In experiments on H2CdO2 (P-3m1), the band gap is 4.45 eV (nanostructure, 40 nm, optical absorption). r2SCAN0 predicts that H2CdO2 (space group P-3m1) (-2.4% biaxial strain in the (0001) plane) has a calculated band gap E_g of 4.47 eV.
DFT-r2SCAN predicts that K2Au (space group Cmcm) has a volume of 50.7 Å³/atom.
r2SCAN+rVV10 gives monoclinic Bi2CsS4Tl (space group Pm) a net spin moment of 0.00 μ_B/atom.
r2SCAN+rVV10 gives tetragonal BiLiSrTe (space group P4/nmm) a net spin moment of 0.00 μ_B/atom.
DFT-PBEsol gives rhombohedral C2SiTa (space group R-3m) a bulk resistivity at room temperature of 16.8 μΩ cm.
DFT-r2SCAN predicts that cubic CoCrF6Rb (space group F-43m) has a volume of 14.0 Å³/atom.
rigid-ion Morse (force field) gives the (010) facet of orthorhombic ordered Sn0.5Ge0.5O2 (space group P21212) (d_slab = 5.1 Å) a surface formation energy of 1.71 J/m^2.
DFT-HSE06 predicts that tetragonal OsPtSn2Ta2 (space group I-42d) has a calculated band gap E_g of 1.37 eV.